We ran r2SCAN on YRu4Sn6 (I-42m) and found that its highest mode slope is 4.2 cm-1/GPa, its highest mode Gruneisen parameter is 2.10, its least Gruneisen parameter of modes from 50 cm-1 is 0.9 and its bulk modulus is 131 GPa.

We ran r2SCAN on BaMnAsF (P4/nmm) and found that its highest mode slope is 5.8 cm-1/GPa, its highest mode Gruneisen parameter is 1.14, its least Gruneisen parameter of modes from 50 cm-1 is 0.9 and its bulk modulus is 53 GPa.

When BaNi4O8 (R-3m) is calculated with r2SCAN+U, the highest mode slope is 3.0 cm-1/GPa, the highest mode Gruneisen parameter is 0.43, the least Gruneisen parameter of modes from 50 cm-1 is -0.11 and the bulk modulus is 94 GPa.

When L10 MnIr (P4/mmm) is calculated with r2SCAN, the highest mode slope is 2.3 cm-1/GPa, the highest mode Gruneisen parameter is 2.13, the least Gruneisen parameter of modes from 50 cm-1 is 1.98 and the bulk modulus is 224 GPa.

We ran r2SCAN on In2SnO5 (Cmcm) and found that its highest mode slope is 7.5 cm-1/GPa, its highest mode Gruneisen parameter is 1.58, its least Gruneisen parameter of modes from 50 cm-1 is -8.7 and its bulk modulus is 161 GPa.

When Al2MoO6 (P4_2/mnm) is calculated with r2SCAN, the highest mode slope is 4.4 cm-1/GPa, the highest mode Gruneisen parameter is 1.16, the least Gruneisen parameter of modes from 50 cm-1 is -3.3 and the bulk modulus is 232 GPa.

When TiSnO4 (I4_1md) is calculated with r2SCAN, the highest mode slope is 5.8 cm-1/GPa, the highest mode Gruneisen parameter is 1.59, the least Gruneisen parameter of modes from 50 cm-1 is -5.4 and the bulk modulus is 215 GPa.

We ran r2SCAN on Ca2HfZrO6 (P2_1/c) and found that its highest mode slope is 4.7 cm-1/GPa, its highest mode Gruneisen parameter is 0.99, its least Gruneisen parameter of modes from 50 cm-1 is 0.5 and its bulk modulus is 166 GPa.

When BaCO3 (R3m) is calculated with r2SCAN, the highest mode slope is 2.8 cm-1/GPa, the highest mode Gruneisen parameter is 0.07, the least Gruneisen parameter of modes from 50 cm-1 is -0.06 and the bulk modulus is 36 GPa. Measurements on BaCO3 (witherite, Pnma) find a bulk modulus of 50 GPa (diamond-anvil direct volume measurement).

We ran r2SCAN on SrCu6P2 (P4/mmm) (remark: In frozen waves, with the same functional and other k-points, the mode nearest to the one at 267 cm⁻¹ lies at 254, so that frequency is doubtful) and found that its highest mode slope is 4.5 cm-1/GPa, its highest mode Gruneisen parameter is 1.14, its least Gruneisen parameter of modes from 50 cm-1 is 0.74 and its bulk modulus is 83 GPa.

When KCr3O8 (C2/m) is calculated with r2SCAN+U, the highest mode slope is 2.5 cm-1/GPa, the highest mode Gruneisen parameter is 0.07, the least Gruneisen parameter of modes from 50 cm-1 is 0.0 and the bulk modulus is 27 GPa.

We ran r2SCAN on Ca6InO8 (Fm-3m) and found that its highest mode slope is 2.5 cm-1/GPa, its highest mode Gruneisen parameter is 0.53, its least Gruneisen parameter of modes from 50 cm-1 is 0.2 and its bulk modulus is 105 GPa.

When Sr7H12Br2 (P-6) is calculated with r2SCAN, the highest mode slope is 24.1 cm-1/GPa, the highest mode Gruneisen parameter is 0.88, the least Gruneisen parameter of modes from 50 cm-1 is 0.69 and the bulk modulus is 39 GPa.

When V3B2 (P4/mbm) is calculated with r2SCAN, the highest mode slope is 3.9 cm-1/GPa, the highest mode Gruneisen parameter is 1.36, the least Gruneisen parameter of modes from 50 cm-1 is 0.97 and the bulk modulus is 269 GPa.

When ordered Ga0.25Al0.75P (P-43m) is calculated with r2SCAN, the highest mode slope is 6.0 cm-1/GPa, the highest mode Gruneisen parameter is 1.23, the least Gruneisen parameter of modes from 50 cm-1 is -1.1 and the bulk modulus is 90 GPa.

When Cu2ZnSiTe2S2 (Fmm2) is calculated with r2SCAN, the highest mode slope is 6.6 cm-1/GPa, the highest mode Gruneisen parameter is 1.05, the least Gruneisen parameter of modes from 50 cm-1 is -1.1 and the bulk modulus is 67 GPa.

When ZnAlAsS (R3m) is calculated with r2SCAN, the highest mode slope is 6.8 cm-1/GPa, the highest mode Gruneisen parameter is 1.24, the least Gruneisen parameter of modes from 50 cm-1 is -0.8 and the bulk modulus is 74 GPa.

When MoPt2-type WPt2 is calculated with r2SCAN, the highest mode slope is 1.2 cm-1/GPa, the highest mode Gruneisen parameter is 2.10, the least Gruneisen parameter of modes from 50 cm-1 is 2.1 and the bulk modulus is 314 GPa.

We ran r2SCAN+rVV10 on Ag2InAlTe4 (I-4) and found that its highest mode slope is 8.6 cm-1/GPa, its highest mode Gruneisen parameter is 1.33, its least Gruneisen parameter of modes from 50 cm-1 is -0.8 and its bulk modulus is 47 GPa.

We ran r2SCAN on SmScSi (I4/mmm) and found that its highest mode slope is 5.9 cm-1/GPa, its highest mode Gruneisen parameter is 1.64, its least Gruneisen parameter of modes from 50 cm-1 is 0.7 and its bulk modulus is 74 GPa.

When NiCuSb2 (P-3m1) is calculated with r2SCAN, the highest mode slope is 5.8 cm-1/GPa, the highest mode Gruneisen parameter is 2.60, the least Gruneisen parameter of modes from 50 cm-1 is 1.8 and the bulk modulus is 101 GPa.

When LaPd3S4 (Pm-3n) is calculated with r2SCAN, the highest mode slope is 5.2 cm-1/GPa, the highest mode Gruneisen parameter is 1.64, the least Gruneisen parameter of modes from 50 cm-1 is -0.8 and the bulk modulus is 108 GPa.

We ran r2SCAN+U on FeVO4 (Cmcm) and found that its highest mode slope is 1.7 cm-1/GPa, its highest mode Gruneisen parameter is 0.18, its least Gruneisen parameter of modes from 50 cm-1 is -0.09 and its bulk modulus is 95 GPa. Experimentally, FeVO4 (P2/c) has a bulk modulus of 174 GPa (high-pressure powder XRD).

We ran r2SCAN on double perovskite Ca2MgTeO6 and found that its highest mode slope is 6.2 cm-1/GPa, its highest mode Gruneisen parameter is 1.17, its least Gruneisen parameter of modes from 50 cm-1 is 0.64 and its bulk modulus is 141 GPa.

We ran r2SCAN on NaEr(PO4)F (C2/m) and found that its highest mode slope is 5.5 cm-1/GPa, its highest mode Gruneisen parameter is 0.62, its least Gruneisen parameter of modes from 50 cm-1 is -1.1 and its bulk modulus is 122 GPa.

When LiN3 (C2/m) is calculated with r2SCAN, the highest mode slope is 8.3 cm-1/GPa, the highest mode Gruneisen parameter is 0.13, the least Gruneisen parameter of modes from 50 cm-1 is -0.07 and the bulk modulus is 35 GPa. Experiment gives it a bulk modulus of 19.1 GPa (equation of state).

When Hf6CoBi2 (P-62m) is calculated with r2SCAN, the highest mode slope is 2.5 cm-1/GPa, the highest mode Gruneisen parameter is 1.51, the least Gruneisen parameter of modes from 50 cm-1 is 1.1 and the bulk modulus is 120 GPa.

When CaMgPt (Pnma) is calculated with r2SCAN, the highest mode slope is 6.2 cm-1/GPa, the highest mode Gruneisen parameter is 1.57, the least Gruneisen parameter of modes from 50 cm-1 is 1.0 and the bulk modulus is 68 GPa.

We ran r2SCAN on Hf2ZrN2 (R-3m) and found that its highest mode slope is 4.2 cm-1/GPa, its highest mode Gruneisen parameter is 1.83, its least Gruneisen parameter of modes from 50 cm-1 is 1.36 and its bulk modulus is 217 GPa.

We ran r2SCAN on Heusler ScNi2Sn and found that its highest mode slope is 3.1 cm-1/GPa, its highest mode Gruneisen parameter is 1.79, its least Gruneisen parameter of modes from 50 cm-1 is 1.79 and its bulk modulus is 141 GPa.

We ran r2SCAN on Sc4SeS2 (R-3m) and found that its highest mode slope is 5.5 cm-1/GPa, its highest mode Gruneisen parameter is 1.39, its least Gruneisen parameter of modes from 50 cm-1 is 1.2 and its bulk modulus is 86 GPa.

We ran r2SCAN on Y3Zn11 (Immm) and found that its highest mode slope is 4.6 cm-1/GPa, its highest mode Gruneisen parameter is 1.73, its least Gruneisen parameter of modes from 50 cm-1 is 1.4 and its bulk modulus is 84 GPa.